Simulation summary

Calculations on CdTe2Zn [I-42d, No. 122] with r²SCAN+rVV10 yield a pressure derivative of the highest mode frequency of 7.9 cm-1/GPa, a −d ln ω_max/d ln V of 2.06, a minimum phonon Gruneisen parameter with a low-frequency cutoff of 50 cm-1 of -0.7 and a bulk modulus (K) of 47 GPa. With r2SCAN, we obtain for DyIrSi [Pnma] a pressure derivative of the highest mode frequency of 3.5 cm-1/GPa, a −d ln ω_max/d ln V of 1.48, a minimum phonon Gruneisen parameter with a low-frequency cutoff of 50 cm-1 of 1.36 and a bulk modulus (K) of 155 GPa. With r2SCAN, we obtain for Ga4Yb [C2/m, No. 12] a pressure derivative of the highest mode frequency of 6.0 cm-1/GPa, a −d ln ω_max/d ln V of 1.52, a minimum phonon Gruneisen parameter with a low-frequency cutoff of 50 cm-1 of 1.28 and a bulk modulus (K) of 66 GPa. Calculations on BaCO3 [R3m, No. 160] with r2SCAN yield a pressure derivative of the highest mode frequency of 2.8 cm-1/GPa, a −d ln ω_max/d ln V of 0.07, a minimum phonon Gruneisen parameter with a low-frequency cutoff of 50 cm-1 of -0.06 and a bulk modulus (K) of 36 GPa. Experiment gives BaCO3 (Pnma) a bulk modulus of 48 GPa (powder, high-pressure X-ray diffraction). With r2SCAN, we obtain for T′-CuLa2O4 [I4/mmm, No. 139] a pressure derivative of the highest mode frequency of 3.4 cm-1/GPa, a −d ln ω_max/d ln V of 0.94, a minimum phonon Gruneisen parameter with a low-frequency cutoff of 50 cm-1 of 0.94 and a bulk modulus (K) of 138 GPa. Measurements on CuLa2O4 (Cmce) find a bulk modulus of 122 GPa (ceramic, corrected to zero porosity). Calculations on FeCuSb [P4/nmm] with r2SCAN yield a pressure derivative of the highest mode frequency of 3.5 cm-1/GPa, a −d ln ω_max/d ln V of 1.52, a minimum phonon Gruneisen parameter with a low-frequency cutoff of 50 cm-1 of 1.4 and a bulk modulus (K) of 106 GPa. Calculations on GeO8Si3 [P3_221, No. 154] with r2SCAN yield a pressure derivative of the highest mode frequency of -1.8 cm-1/GPa, a −d ln ω_max/d ln V of -0.06, a minimum phonon Gruneisen parameter with a low-frequency cutoff of 50 cm-1 of -0.5 and a bulk modulus (K) of 41 GPa. With r²SCAN+U, we obtain for F6GaNi [R-3, No. 148] a pressure derivative of the highest mode frequency of 1.2 cm-1/GPa, a −d ln ω_max/d ln V of 0.08, a minimum phonon Gruneisen parameter with a low-frequency cutoff of 50 cm-1 of 0.01 and a bulk modulus (K) of 41 GPa. Calculations on Heusler MnNi2Sn [Fm-3m, No. 225] with r2SCAN yield a pressure derivative of the highest mode frequency of 3.1 cm-1/GPa, a −d ln ω_max/d ln V of 2.15, a minimum phonon Gruneisen parameter with a low-frequency cutoff of 50 cm-1 of 1.94 and a bulk modulus (K) of 152 GPa. With r2SCAN, we obtain for FOY [P2_1/c, No. 14] a pressure derivative of the highest mode frequency of 5.2 cm-1/GPa, a −d ln ω_max/d ln V of 1.07, a minimum phonon Gruneisen parameter with a low-frequency cutoff of 50 cm-1 of -9.2 and a bulk modulus (K) of 127 GPa. With r2SCAN, we obtain for Re3As7 [Im-3m] a pressure derivative of the highest mode frequency of 2.5 cm-1/GPa, a −d ln ω_max/d ln V of 1.60, a minimum phonon Gruneisen parameter with a low-frequency cutoff of 50 cm-1 of 0.1 and a bulk modulus (K) of 172 GPa. With r²SCAN+rVV10, we obtain for As4MgSn2Zn [I-4, No. 82] a pressure derivative of the highest mode frequency of 8.4 cm-1/GPa, a −d ln ω_max/d ln V of 1.62, a minimum phonon Gruneisen parameter with a low-frequency cutoff of 50 cm-1 of -2.1 and a bulk modulus (K) of 60 GPa. Calculations on GeRhTa [Pnma, No. 62] with r2SCAN yield a pressure derivative of the highest mode frequency of 2.4 cm-1/GPa, a −d ln ω_max/d ln V of 1.97, a minimum phonon Gruneisen parameter with a low-frequency cutoff of 50 cm-1 of 1.66 and a bulk modulus (K) of 235 GPa. With r²SCAN+rVV10, we obtain for GeAs4S8 [F-43m] a pressure derivative of the highest mode frequency of 7.2 cm-1/GPa, a −d ln ω_max/d ln V of 0.89, a minimum phonon Gruneisen parameter with a low-frequency cutoff of 50 cm-1 of 0.14 and a bulk modulus (K) of 46 GPa. Calculations on rhombohedral Ca3O5Si [R3m, No. 160] with r2SCAN yield a pressure derivative of the highest mode frequency of 8.0 cm-1/GPa, a −d ln ω_max/d ln V of 0.82, a minimum phonon Gruneisen parameter with a low-frequency cutoff of 50 cm-1 of -2.3 and a bulk modulus (K) of 107 GPa. With r2SCAN, we obtain for Ca2Sb2O7 [Fd-3m] a pressure derivative of the highest mode frequency of 7.1 cm-1/GPa, a −d ln ω_max/d ln V of 1.43, a minimum phonon Gruneisen parameter with a low-frequency cutoff of 50 cm-1 of 0.3 and a bulk modulus (K) of 164 GPa. In experiments on Ca2Sb2O7 (Imma), the bulk modulus is 154.6 GPa (295 K, high-pressure X-ray diffraction to 9.23 GPa). With r2SCAN, we obtain for CuTi2 [I4/mmm, No. 139] a pressure derivative of the highest mode frequency of 3.1 cm-1/GPa, a −d ln ω_max/d ln V of 1.41, a minimum phonon Gruneisen parameter with a low-frequency cutoff of 50 cm-1 of 1.06 and a bulk modulus (K) of 134 GPa. Calculations on B6CdHfO18Sr6 [R-3, No. 148] with r2SCAN yield a pressure derivative of the highest mode frequency of 3.6 cm-1/GPa, a −d ln ω_max/d ln V of 0.21, a minimum phonon Gruneisen parameter with a low-frequency cutoff of 50 cm-1 of -0.12 and a bulk modulus (K) of 77 GPa. Calculations on Ba5V5O14 [C2/m] with r²SCAN+U yield a pressure derivative of the highest mode frequency of 2.0 cm-1/GPa, a −d ln ω_max/d ln V of 0.23, a minimum phonon Gruneisen parameter with a low-frequency cutoff of 50 cm-1 of -0.04 and a bulk modulus (K) of 97 GPa. With r²SCAN+rVV10, we obtain for AgAs2In3Se2 [P-4m2, No. 115] a pressure derivative of the highest mode frequency of 4.5 cm-1/GPa, a −d ln ω_max/d ln V of 1.12, a minimum phonon Gruneisen parameter with a low-frequency cutoff of 50 cm-1 of -1.6 and a bulk modulus (K) of 57 GPa. Calculations on B2Ir2Pr [Fddd, No. 70] with r2SCAN yield a pressure derivative of the highest mode frequency of 6.6 cm-1/GPa, a −d ln ω_max/d ln V of 1.66, a minimum phonon Gruneisen parameter with a low-frequency cutoff of 50 cm-1 of 0.59 and a bulk modulus (K) of 201 GPa. With r2SCAN, we obtain for C2MoTi [R3m, No. 160] a pressure derivative of the highest mode frequency of 3.1 cm-1/GPa, a −d ln ω_max/d ln V of 1.29, a minimum phonon Gruneisen parameter with a low-frequency cutoff of 50 cm-1 of 1.29 and a bulk modulus (K) of 308 GPa. With r²SCAN+rVV10, we obtain for stannite Ag2SnTe4Zn a pressure derivative of the highest mode frequency of 5.2 cm-1/GPa, a −d ln ω_max/d ln V of 1.26, a minimum phonon Gruneisen parameter with a low-frequency cutoff of 50 cm-1 of -0.8 and a bulk modulus (K) of 47 GPa. Calculations on tetragonal MnFeAs [P4/nmm] with r2SCAN yield a pressure derivative of the highest mode frequency of 3.9 cm-1/GPa, a −d ln ω_max/d ln V of 1.42, a minimum phonon Gruneisen parameter with a low-frequency cutoff of 50 cm-1 of 0.79 and a bulk modulus (K) of 95 GPa. Calculations on Cd4TeSe3 [Pmm2] with r²SCAN+rVV10 yield a pressure derivative of the highest mode frequency of 6.0 cm-1/GPa, a −d ln ω_max/d ln V of 1.62, a minimum phonon Gruneisen parameter with a low-frequency cutoff of 50 cm-1 of -1.0 and a bulk modulus (K) of 51 GPa. Calculations on Ti4TaC5 [I4/m] with r2SCAN yield a pressure derivative of the highest mode frequency of 3.1 cm-1/GPa, a −d ln ω_max/d ln V of 1.23, a minimum phonon Gruneisen parameter with a low-frequency cutoff of 50 cm-1 of 1.23 and a bulk modulus (K) of 278 GPa. Calculations on HfNiAl [P-62m] with r2SCAN yield a pressure derivative of the highest mode frequency of 3.4 cm-1/GPa, a −d ln ω_max/d ln V of 1.59, a minimum phonon Gruneisen parameter with a low-frequency cutoff of 50 cm-1 of 1.11 and a bulk modulus (K) of 157 GPa. With r2SCAN, we obtain for C15 Al2La a pressure derivative of the highest mode frequency of 8.7 cm-1/GPa, a −d ln ω_max/d ln V of 1.95, a minimum phonon Gruneisen parameter with a low-frequency cutoff of 50 cm-1 of 1.0 and a bulk modulus (K) of 70 GPa. When Al2La (Fd-3m) is measured, the bulk modulus is 69 GPa. Calculations on CoGeMnRh [F-43m, No. 216] with r2SCAN yield a pressure derivative of the highest mode frequency of 2.5 cm-1/GPa, a −d ln ω_max/d ln V of 1.88, a minimum phonon Gruneisen parameter with a low-frequency cutoff of 50 cm-1 of 1.88 and a bulk modulus (K) of 197 GPa. Calculations on pyrochlore O7Pt2Y2 with r2SCAN yield a pressure derivative of the highest mode frequency of 5.0 cm-1/GPa, a −d ln ω_max/d ln V of 1.55, a minimum phonon Gruneisen parameter with a low-frequency cutoff of 50 cm-1 of 0.74 and a bulk modulus (K) of 212 GPa. With r2SCAN, we obtain for In2O12W3 [Pbcn, No. 60] a pressure derivative of the highest mode frequency of 3.8 cm-1/GPa, a −d ln ω_max/d ln V of 0.11 and a bulk modulus (K) of 29 GPa. Calculations on CeMg3 [Fm-3m, No. 225] with r2SCAN yield a pressure derivative of the highest mode frequency of 7.7 cm-1/GPa, a −d ln ω_max/d ln V of 1.21, a minimum phonon Gruneisen parameter with a low-frequency cutoff of 50 cm-1 of 1.21 and a bulk modulus (K) of 37 GPa.